DFT results

H3Tb (Fm-3m) was studied in r2SCAN meta-GGA, where its mean atomic volume equals 8.7 Å³ per atom.
Within r2SCAN meta-GGA, GaAlP2 (Pmm2) is found to have a mean atomic volume of 20.4 Å³ per atom.
ClTl (Pm-3m) was studied in r2SCAN+D4, where its mean atomic volume equals 28.1 Å³ per atom. As measured, it has a volume of 29.68 Å³/atom (diffraction).
Within r2SCAN+rVV10, Ce2HgK3S6 (C2/m) is found to have a mean atomic volume of 26.7 Å³ per atom.
Within r2SCAN meta-GGA, AlAu2 (Fm-3m) is found to have a mean atomic volume of 18.4 Å³ per atom.
Al3GeSc4 (Pmm2) was studied in r2SCAN meta-GGA, where its mean atomic volume equals 20.6 Å³ per atom.
Within r2SCAN meta-GGA, Ca4N2Pd (Cmcm) is found to have a mean atomic volume of 19.5 Å³ per atom.
Within vdW-DF3-opt1, Cr3Si-type GeV3 (uniaxial strain ε = +0.5% along [110]) is found to have a mean atomic volume of 13.1 Å³ per atom. Experimentally, unstrained GeV3 (Pm-3n) has a volume of 13.65 Å³/atom (diffraction).
AlAs2Ga3N2 (Cmm2) was studied in HSE06 hybrid DFT, where its mean atomic volume equals 16.3 Å³ per atom.
Within r2SCAN meta-GGA, Nb2VPt (P42/mmc) is found to have a mean atomic volume of 16.4 Å³ per atom.
Within r2SCAN meta-GGA, MgPb3SnTe5 (R3m) (R3m order with 29% unlike pairs) is found to have a mean atomic volume of 32.7 Å³ per atom.
Within r2SCAN meta-GGA, Ir2Si2Y3 (Pbcm) is found to have a mean atomic volume of 20.5 Å³ per atom.